Task: estimate the r²SCAN result for BaCa2AgF8 (P-1).
Answer: site moments (Ag) 0.57 μB

Q: What does GGA-PBEsol give for Ti₂CoAl₃ (P4/mmm)?
A: The elastic constant C33 is 185.2 GPa, the elastic constant C44 is 127.0 GPa, the Poisson's ratio (Hill average) is 0.241, the longitudinal speed of sound in a polycrystal is 7.386 km/s, the transverse speed of sound in a polycrystal is 4.314 km/s and the elastic Debye temperature is 587.5 K.

Task: estimate the r²SCAN result for Ta₂AlC MAX phase (P6₃/mmc) (remark: without LO-TO splitting).
Answer: top optical phonon 666 cm-1

Task: estimate the HSE result for C19H12BrN (P-1).
Answer: computed least direct gap 3.39 eV and computed band gap with spin-orbit coupling 3.37 eV

As measured, AgCd2GaSe4 (orthorhombic wurtzite superstructure) has a density of 5.763 g/cm³ (calculated from lattice parameters).
Q: What does r2SCAN+rVV10 give for wurtz-stannite AgCd₂GaSe₄?
A: The energy above hull is 2 meV/atom, the cohesive energy is 3.08 eV/atom and the density is 5.64 g/cm³.

Experimentally, unstrained RhSn2 (I4/mcm) has a volume of 19.25 Å³/atom (diffraction).
Q: What does PET-MAD-S 1.6 (machine-learned potential) give for RhSn₂ (Cmce) (under uniaxial strain of -2% in the [100] direction)?
A: The volume is 20.2 Å³/atom.

Task: estimate the r2SCAN+rVV10 result for As₃Se₂ (R3̄m).
Answer: interband ε2 (3 eV) 27 and interband ε2 (5 eV) 7.6

Q: What does r²SCAN give for BaNi₄Ga₂ (P4₂/mnm)?
A: The states at the Fermi level per eV per atom of its element (Ba 5d) is 0.30, the states at the Fermi level per eV per atom of its element (Ni 3d) is 0.51, the states at the Fermi level per eV per atom of its element (Ga 4s) is 0.043 and the states at the Fermi level per eV per atom of its element (Ga 4p) is 0.32.

Q: What does r²SCAN give for Mg₂Pd₄Pt₂B (I4/mmm)?
A: The states at the Fermi level is 0.36 per eV per atom.

Task: estimate the HSE result for Li₂Tl₂US₄ (C2/m).
Answer: computed least direct gap 2.50 eV

Q: What does r²SCAN give for Fe₂Pt (C2/m)?
A: The bulk modulus is 196 GPa.

Q: What does r²SCAN give for a substitutional carbon impurity at the nitrogen site paired with a hydrogen interstitial (C_{N}–Hᵢ) in wurtzite AlN (P6₃mc) (remark: C_N–H_i(+4) may not be converged)?
A: The binding energy (positive if they attract) (C_N(+3) + H_i(+1) → C_N–H_i(+4)) is 0.20 eV.